Calculated properties

DFT-r2SCAN run on Mo2Pd5Pt5 (C2/m) finished: resistivity times mean free path along worst axis = 19.4 ×10⁻¹⁶ Ω m²
r2SCAN+U run on ErVF6 (Fm-3m) finished: effective density of valence states at 300 K = 1.5e+21 per cm³, distance to the next valence band of its spin = 0.00 eV
r2SCAN+rVV10 run on Li2NbVS4 (Pmma) finished: net magnetic moment = 0.00 μB per atom
HSE06 + spin-orbit coupling run on interface of InxGa1−xP (x = 0.8125) with InP, (001) orientation, at the in-plane lattice constant of InP finished: electron barrier from the first layer into the second = -0.055 eV, hole barrier from the first layer into the second = 0.071 eV, calculated first layer's gap = 1.368 eV, calculated second layer's gap = 1.384 eV
DFT-r2SCAN run on Sc8Ti10N21 (Cm) finished: calculated band gap = 0.00 eV
r2SCAN+rVV10 run on amorphous Si7N3 (2.685 g/cm3) (remark: a learned potential made the glass) finished: Young's modulus = 167 GPa, mean coordination = 3.71, mean bond length = 2.060 Å, formation energy = -0.363 eV/atom, pressure = 0.46 GPa
r2SCAN+rVV10 run on palladium silicide (Fm-3m) finished: lowest optical phonon at the zone centre (negative if imaginary) = 184.5 cm⁻¹
DFT-r2SCAN run on Y5HfN6(010) slab (C2/m), terminated by Y2N2 over YHfN2 finished: tensile surface stress averaged over directions = 0.7 N/m
rVV10 run on baddeleyite-type TaNO, +1.6% biaxial strain in the (010) plane, other dimensions held finished: calculated smallest direct gap = 2.275 eV [experimental value: unstrained TaNO (P21/c): smallest direct gap 2.67 eV (powder, optical)]
DFT-r2SCAN run on Fe13Ge3 (Pm-3m) finished: states at the Fermi level = 0.65 per eV per atom
r2SCAN+rVV10 run on amorphous Ge44Ag21Te35 (remark: a learned potential made the glass) finished: density = 6.25 g/cm³
r2SCAN + spin-orbit coupling run on Ba2WN3 (P-1) finished: valence spin splitting = 0.00 meV, valence spin splitting coefficient α = 0.00 eV Å, conduction spin splitting = 0.00 meV, conduction spin splitting coefficient α = 0.00 eV Å
r2SCAN+rVV10 run on Y2BiO2 (001) deposited on BaSnO3 (100) (remark: this method failed a lab check: work of separation) finished: work of separation = 3.19 J/m²
DFT-r2SCAN run on YRhPd4 (Cmmm) finished: interband ε2 (0.5 eV) = 74, interband ε2 (0.75 eV) = 45, interband ε2 (1 eV) = 47, interband ε2 (1.25 eV) = 33, interband ε2 (1.5 eV) = 28, interband ε2 (2 eV) = 19
DFT-r2SCAN run on La3IrIn3Ge2 (P-62m) finished: electrons per atom (filled shells, La 5d) = 2.2, band centre from the Fermi level (filled shells, La 5d) = -2.47 eV, electrons per atom (filled shells, La 4f) = 0.2, band centre from the Fermi level (filled shells, La 4f) = -1.91 eV, electrons per atom (filled shells, Ir 5d) = 8.0, band centre from the Fermi level (filled shells, Ir 5d) = -2.63 eV
r2SCAN+rVV10 run on K2Mg3Br8 (C2/m) finished: electron density of states mass = 0.35 m_e, effective density of conduction states at 300 K = 5.2e+18 per cm³, distance to the next conduction band = 1.41 eV, hole mass = 4.7 m_e, hole density of states mass = 11 m_e, effective density of valence states at 300 K = 9.7e+20 per cm³